Calculated properties

SrY3Ir8 [R3m] | r2SCAN | formation enthalpy -0.7 eV/atom
Y3ScSi2 [Immm] | r2SCAN | formation enthalpy -0.7 eV/atom
BaCaZnS3 [Cmcm] | PET-MAD-S 1.6 (machine-learned potential) | formation enthalpy -2.0 eV/atom
BiFe6O2(PO4)6 [Pm] | r²SCAN+U | formation enthalpy -2.1 eV/atom
Ba2Au2AsP [P-6m2] | r²SCAN+rVV10 | formation enthalpy -1.1 eV/atom
AuGaZrO4 [C2/m] | r2SCAN | formation enthalpy -2.3 eV/atom
SnONH [R3m] | HSE06+D3 | formation enthalpy -0.7 eV/atom
TbScGe [I4/mmm] | r2SCAN | formation enthalpy -0.8 eV/atom
SrPd5Si2 [Immm] | r2SCAN | formation enthalpy -0.7 eV/atom
Mg2Mn3O8 [R-3m] | r²SCAN+U | formation enthalpy -2.3 eV/atom
Na2LiWO3F3 [R3] | LDA (remark: doubtful: it includes the strain energy of another functional's geometry) | formation enthalpy -2.9 eV/atom
Li5CuO4 [P-1] | r²SCAN+D3(BJ) | formation enthalpy -1.7 eV/atom
Ra2YPtO6 [Fm-3m] | r2SCAN | formation enthalpy -2.4 eV/atom
YNiRuSi2 [I-4m2] | r2SCAN | formation enthalpy -0.9 eV/atom
Zr5VAu2 [P-4m2] | SCAN+rVV10 (remark: not the ground state; doubtful: it includes the strain energy of another functional's geometry) | formation enthalpy -0.5 eV/atom
Ti3VC3N [R3m] | r²SCAN+SOC (remark: doubtful: it includes the strain energy of another functional's geometry) | formation enthalpy -1.2 eV/atom
Ba6Pd2Pt [Pnnm] | r2SCAN | formation enthalpy -0.5 eV/atom
BaTe4O9 [C2/c] | r²SCAN+rVV10, corrected for spin-orbit coupling | formation enthalpy -1.5 eV/atom
ErCuSi [P63/mmc] | r2SCAN | formation enthalpy -0.7 eV/atom
RbCeCdS3 [Cmcm] | r²SCAN+rVV10 | formation enthalpy -1.7 eV/atom
Pb5C2Ge2Sn [R3m] | r²SCAN+SOC | formation enthalpy 0.9 eV/atom
Pr2Te4O11 [C2/c] | B3LYP | formation enthalpy -1.9 eV/atom
orthorhombic SiAs2 [Pbam], no spin | r²SCAN+rVV10 | formation enthalpy -0.1 eV/atom [measured: SiAs2 (Pbam): formation enthalpy -11.1 kJ/mol (298 K, direct synthesis drop calorimetry)]
La3Si2 [P4/mbm] | BLYP | formation enthalpy -0.6 eV/atom